First-principles data

compound, symmetry, case, method, remark, result, observed
Y4SnTe3, I4/mmm, -, r2SCAN+rVV10, -, ε2^inter(0.5 eV) 11; ε2^inter(0.75 eV) 5.5; ε2^inter(1 eV) 3.3; ε2^inter(1.25 eV) 4.3; ε2^inter(1.5 eV) 5.1; ε2^inter(2 eV) 8.4, -
Mg12O11, P4/mmm, -, r²SCAN, -, bulk modulus K 145 GPa, -
kosmochlor (CrNaO6Si2), -, -, HSE06, -, net magnetic moment μ 0.30 Bohr magnetons per atom, -
BaP3, P21/c, conduction electrons, r2SCAN + spin-orbit coupling, -, maximum PF/τ at 300 K 25 ×10¹⁰ W/(m K² s); maximum PF/τ at 600 K 44 ×10¹⁰ W/(m K² s); maximum PF/τ at 900 K 54 ×10¹⁰ W/(m K² s), -
CaLi2PaSe4, I-4m2, -, r²SCAN, -, average atomic basin volume of lithium from Bader analysis 4.3 Å^3; average atomic basin volume of calcium from Bader analysis 13.4 Å^3; average atomic basin volume of protactinium from Bader analysis 21.3 Å^3; average atomic basin volume of selenium from Bader analysis 37.9 Å^3, -
Ga2MgO6Sn, R3, -, r²SCAN, -, electron–LO-phonon coupling constant αe 1.26; polaronic binding energy of a conduction electron 98 meV; effective mass of the electron polaron 0.35 mₑ; effective LO phonon energy ħω_LO 77 meV, -
Ti4CoCu3, I4mm, "+1.6% biaxial strain in the (001) plane, other dimensions held", EAM (force field), -, "energy difference ΔE with respect to the unstrained lattice 5.134 meV per atom; average in-plane normal stress (+ tensile, − compressive) 3.339 GPa", -
CdGdRbTe3, Cmcm, -, r2SCAN+rVV10, -, E_hull 0.0 meV per atom; atomization energy per atom 3.59 eV/atom; volumetric mass density 5.76 g/cm3; ΔEf with SOC -1.258 eV/atom, -
SnZnZr6, Fm-3m, -, r²SCAN, -, volumetric mass density 7.11 g/cm3; energy above the convex hull of competing phases 8 meV per atom; atomization energy per atom 5.15 eV/atom; electronic DOS g(EF) 0.60 per eV per atom, -
amorphous B0.5Ti0.5O1.07N0.46 on 4H-SiC, -, -, r2SCAN with hybrid band edges, a learned potential made the glass; this method failed a lab check: barrier for electrons, barrier height for electrons going from 4H-SiC to B0.5Ti0.5O1.07N0.46 -0.121 eV, -
CdGeN2, Pna21, -, r²SCAN, -, average on-site force constant of Cd 139 N/m; average on-site force constant of Ge 425 N/m; average on-site force constant of N 286 N/m, -
Zr3Mn3Co3Si2Ge, Imm2, -, r2SCAN-L, doubtful: it includes the strain energy of another functional's geometry, ΔEf -0.31 eV/atom, -
KLuO2, R-3m, -, MS2, doubtful: it includes the strain energy of another functional's geometry, ΔEf -2.60 eV/atom, -
Sn3Te, P4/mmm, -, r2SCAN+rVV10, -, "real part of the dielectric constant at a wavelength of 633 nm -29; optical dielectric constant (imaginary part, 633 nm) 39", -
CdGaSbTe, R3m, conduction electrons, HSE06 + spin-orbit coupling, -, maximum power factor divided by relaxation time at 300 K with a Seebeck coefficient magnitude of at least 100 μV/K 0.83 ×10¹⁰ W/(m K² s); maximum power factor divided by relaxation time at 600 K with a Seebeck coefficient magnitude of at least 100 μV/K 2.7 ×10¹⁰ W/(m K² s), -
Mg5Y4Zr, P4/mmm, -, r²SCAN, -, average Bader charge of Y 1.01 e; average Bader charge of Mg -0.44 e; average Bader charge of Zr -1.67 e, -
Cu2In9La3, Immm, -, r²SCAN, -, free-carrier plasma frequency 3.40 eV; rms Fermi velocity ⟨v_F²⟩^(1/2) 4.97 ×10⁵ m/s; λ × ρ0 23.2 ×10⁻¹⁶ Ω m²; smallest intraband plasma frequency 2.59 eV; largest principal plasma frequency 3.81 eV; product of resistivity and electron mean free path along the most favourable axis 18.5 ×10⁻¹⁶ Ω m², -
C16H28Cl6MnN4, P-1, -, r2SCAN+rVV10, -, principal EFG component Vzz at the Mn site 2.52 ×10²¹ V/m²; Mn quadrupolar asymmetry parameter ηQ 0.66; Mn quadrupolar coupling magnitude 20.1 MHz; Mn NQR frequency ν_NQR (highest line) 5.62 MHz, -
MnInSi, P21, -, r²SCAN, -, largest local moment 3.05 μ_B; μ0M 0.00 T; absolute spin polarisation at the Fermi level 0.00 %; E(lowest non-FM order) − E(FM) -50 meV per magnetic atom, -
Er2CuGe4O12, P-1, -, r²SCAN, 4f levels left out; 4f moments left out, "first-order pressure coefficient of the electronic gap 10.2 meV/GPa; calculated band gap volume deformation potential -0.96 eV; volume dependence of the magnetic moment, ∂ln m/∂ln V 0.03; B 94.4 GPa", -
AuNTi3, Pm-3m, -, MS1, -, V/N 14.0 Å3/atom, -
AgAl14Ga, Amm2, -, r²SCAN, -, average Bader charge of Ag -1.01 e; average Bader charge of Ga -0.72 e; average Bader charge of Al 0.12 e, -
Y6ScZn2, C2/m, -, r²SCAN, -, stiffness matrix element C46 -3.2 GPa, -
orthorhombic BaSi2, -, under biaxial strain of +0.8% in the (010) plane, WC, -, calculated min. direct gap 0.941 eV, "BaSi2 (Pnma): smallest direct gap = 1.39 eV (film, 500 nm, 295 K, direct absorption edge from photocurrent spectrum)"
Ta2Nb2CN3, P-3m1, "O substituting for N (next to 6 Ta), 8.33% O", SOGGA, -, average DOS within approximately ±0.4 eV of the Fermi level 0.346 states/eV per atom, -
AuCe3S6, Cmc21, -, r²SCAN, -, mean energy of the filled sulfur 3p states measured from the valence band edge -2.73 eV, -
BaGeN2, Cmce, for T = 300 K, r²SCAN, -, "median group velocity of heat-carrying phonons along the direction of highest thermal conductivity 2.0 km s⁻¹; median phonon lifetime (heat-carrying modes, κ_max direction) 7.2 ps", -
AlFe14Mn, Cmmm, -, r²SCAN, -, μ0M 2.40 T; spin polarization at the Fermi level -53 %, -
CuFe2InSe4, I-42m, -, HSE06, -, calculated bandgap 1.68 eV, -
RbLuSe2, R-3m, -, HSE06, -, calculated bandgap 2.77 eV, -
F-43m InAs(110)/Pca21 ZrO2(110) junction, -, -, r2SCAN+rVV10, -, work of separation (WoS) 0.708 J/m²; shortest nearest-neighbour distance across the interface 2.08 Å; interface dipole (ID) 1.13 eV, -
AgCl4Cs2I, Imma, -, r2SCAN+rVV10, -, ΔEf -1.31 eV/atom, -